Simulation summary

## BaRh4B (P6/mmm)
r2SCAN results
energy above hull (E_hull): 53 meV per atom
cohesive energy: 5.25 eV per atom
DOS(E_F): 0.85 per eV per atom
unrenormalized Sommerfeld coefficient γ_0: 12.06 mJ/(mol K²)
ρ: 9.50 g/cm^3

## Mg2Ga (P-62m)
r2SCAN results
energy above hull (E_hull): 0.0 meV per atom
cohesive energy: 2.24 eV per atom
DOS(E_F): 0.30 per eV per atom
unrenormalized Sommerfeld coefficient γ_0: 2.13 mJ/(mol K²)
ρ: 3.32 g/cm^3
experiment: Mg2Ga (P-62c): density = 3.25 g/cm³ (single crystal, X-ray density)

## Mn₂Ni₅Zn₂ (C2/m)
r2SCAN results
energy above hull (E_hull): 89 meV per atom
cohesive energy: 3.80 eV per atom
DOS(E_F): 0.40 per eV per atom
unrenormalized Sommerfeld coefficient γ_0: 8.37 mJ/(mol K²)
ρ: 8.36 g/cm^3

## Ni₂Rh₃ (C2/m)
r2SCAN results
energy above hull (E_hull): 33 meV per atom
cohesive energy: 5.09 eV per atom
DOS(E_F): 1.27 per eV per atom
unrenormalized Sommerfeld coefficient γ_0: 15.00 mJ/(mol K²)
ρ: 11.16 g/cm^3

## Sc₃RuPt₂ (P3̄m1)
r2SCAN results
energy above hull (E_hull): 36 meV per atom
cohesive energy: 6.06 eV per atom
DOS(E_F): 0.62 per eV per atom
unrenormalized Sommerfeld coefficient γ_0: 8.70 mJ/(mol K²)
ρ: 10.11 g/cm^3
formation enthalpy with spin-orbit coupling: -1.083 eV per atom

## YSc₂MgO (P4/mmm)
r2SCAN results
energy above hull (E_hull): 35 meV per atom
cohesive energy: 4.64 eV per atom
DOS(E_F): 0.55 per eV per atom
unrenormalized Sommerfeld coefficient γ_0: 6.55 mJ/(mol K²)
ρ: 3.73 g/cm^3

## MgPd₆In₅ (Cmmm)
r2SCAN results
energy above hull (E_hull): 1 meV per atom
cohesive energy: 3.81 eV per atom
DOS(E_F): 0.31 per eV per atom
unrenormalized Sommerfeld coefficient γ_0: 8.8 mJ/(mol K²)
ρ: 9.97 g/cm^3

## Tl₂Nb₃TeS₆ (P6̄2m)
r2SCAN results
energy above hull (E_hull): 53 meV per atom
cohesive energy: 4.63 eV per atom
DOS(E_F): 0.41 per eV per atom
unrenormalized Sommerfeld coefficient γ_0: 11.5 mJ/(mol K²)
ρ: 6.18 g/cm^3
formation enthalpy with spin-orbit coupling: -0.992 eV per atom

## Mg₃NiRu₂Sn₃ (P6̄2m)
r2SCAN results
energy above hull (E_hull): 97 meV per atom
cohesive energy: 3.71 eV per atom
DOS(E_F): 0.44 per eV per atom
unrenormalized Sommerfeld coefficient γ_0: 9.36 mJ/(mol K²)
ρ: 7.43 g/cm^3
formation enthalpy with spin-orbit coupling: -0.138 eV per atom

## CoPt5 (C2/m)
r2SCAN results
energy above hull (E_hull): 31 meV per atom
cohesive energy: 5.59 eV per atom
DOS(E_F): 1.01 per eV per atom
unrenormalized Sommerfeld coefficient γ_0: 14.34 mJ/(mol K²)
ρ: 19.39 g/cm^3
formation enthalpy with spin-orbit coupling: -0.059 eV per atom

## AuPb₃ (I4̄2m)
r2SCAN results
energy above hull (E_hull): 1 meV per atom
cohesive energy: 3.03 eV per atom
DOS(E_F): 0.45 per eV per atom
unrenormalized Sommerfeld coefficient γ_0: 4.20 mJ/(mol K²)
ρ: 12.36 g/cm^3
formation enthalpy with spin-orbit coupling: -0.045 eV per atom
experiment: density = 12.8 g/cm³ (tetragonal), formation enthalpy = -6.399 kJ/mol (298 K, drop solution calorimetry in liquid lead)

## Y₇Cu₂Te₂ (Imm2)
r2SCAN results
energy above hull (E_hull): 0.0 meV per atom
cohesive energy: 4.42 eV per atom
DOS(E_F): 0.64 per eV per atom
unrenormalized Sommerfeld coefficient γ_0: 16.5 mJ/(mol K²)
ρ: 5.56 g/cm^3
formation enthalpy with spin-orbit coupling: -0.670 eV per atom

## BaMg₂Ir (Cmcm)
r2SCAN results
energy above hull (E_hull): 18 meV per atom
cohesive energy: 3.44 eV per atom
DOS(E_F): 0.56 per eV per atom
unrenormalized Sommerfeld coefficient γ_0: 5.28 mJ/(mol K²)
ρ: 6.02 g/cm^3
formation enthalpy with spin-orbit coupling: -0.272 eV per atom

## VPt2Al4 (R-3m)
r2SCAN results
energy above hull (E_hull): 0.0 meV per atom
cohesive energy: 5.26 eV per atom
DOS(E_F): 0.36 per eV per atom
unrenormalized Sommerfeld coefficient γ_0: 5.95 mJ/(mol K²)
ρ: 8.43 g/cm^3
formation enthalpy with spin-orbit coupling: -0.916 eV per atom

## AgAu₆Sn₂ (C2/m)
r2SCAN results
energy above hull (E_hull): 118 meV per atom
cohesive energy: 3.29 eV per atom
DOS(E_F): 0.32 per eV per atom
unrenormalized Sommerfeld coefficient γ_0: 6.84 mJ/(mol K²)
ρ: 14.09 g/cm^3
formation enthalpy with spin-orbit coupling: 0.041 eV per atom

## Sc₈PtGa₂ (C2/m)
r2SCAN results
energy above hull (E_hull): 73 meV per atom
cohesive energy: 4.47 eV per atom
DOS(E_F): 0.84 per eV per atom
unrenormalized Sommerfeld coefficient γ_0: 21.8 mJ/(mol K²)
ρ: 4.86 g/cm^3
formation enthalpy with spin-orbit coupling: -0.509 eV per atom

## Sc₄CoGa₃ (P4/mmm)
r2SCAN results
energy above hull (E_hull): 19 meV per atom
cohesive energy: 4.26 eV per atom
DOS(E_F): 0.32 per eV per atom
unrenormalized Sommerfeld coefficient γ_0: 6.08 mJ/(mol K²)
ρ: 5.18 g/cm^3

## SrAg₉Zn₃ (C2/m)
r2SCAN results
energy above hull (E_hull): 0.0 meV per atom
cohesive energy: 2.59 eV per atom
DOS(E_F): 0.31 per eV per atom
unrenormalized Sommerfeld coefficient γ_0: 9.5 mJ/(mol K²)
ρ: 8.80 g/cm^3

## Pd7AlGe2 (I4/mmm)
r2SCAN results
energy above hull (E_hull): 33 meV per atom
cohesive energy: 4.55 eV per atom
DOS(E_F): 0.29 per eV per atom
unrenormalized Sommerfeld coefficient γ_0: 7.0 mJ/(mol K²)
ρ: 9.76 g/cm^3

## Ti₄Nb₃Rh (Pmmm)
r2SCAN results
energy above hull (E_hull): 79 meV per atom
cohesive energy: 5.61 eV per atom
DOS(E_F): 1.32 per eV per atom
unrenormalized Sommerfeld coefficient γ_0: 24.88 mJ/(mol K²)
ρ: 7.16 g/cm^3

## La₂GaBi₄ (P4̄m2)
r2SCAN+rVV10 results
energy above hull (E_hull): 37 meV per atom
cohesive energy: 3.84 eV per atom
DOS(E_F): 0.30 per eV per atom
unrenormalized Sommerfeld coefficient γ_0: 4.90 mJ/(mol K²)
ρ: 9.08 g/cm^3
formation enthalpy with spin-orbit coupling: -0.725 eV per atom

## Sr₂BiPdO₆ (P2₁/c)
r2SCAN results
energy above hull (E_hull): 27 meV per atom
cohesive energy: 4.50 eV per atom
DOS(E_F): 0.18 per eV per atom
unrenormalized Sommerfeld coefficient γ_0: 4.2 mJ/(mol K²)
ρ: 7.10 g/cm^3
formation enthalpy with spin-orbit coupling: -1.752 eV per atom

## Ag₃SiF₈ (C222)
r2SCAN results
energy above hull (E_hull): 63 meV per atom
cohesive energy: 3.81 eV per atom
DOS(E_F): 0.40 per eV per atom
unrenormalized Sommerfeld coefficient γ_0: 11.4 mJ/(mol K²)
ρ: 4.27 g/cm^3

## Y₂Au₄In₃ (P3̄m1)
r2SCAN results
energy above hull (E_hull): 74 meV per atom
cohesive energy: 3.87 eV per atom
DOS(E_F): 0.37 per eV per atom
unrenormalized Sommerfeld coefficient γ_0: 7.92 mJ/(mol K²)
ρ: 11.15 g/cm^3
formation enthalpy with spin-orbit coupling: -0.642 eV per atom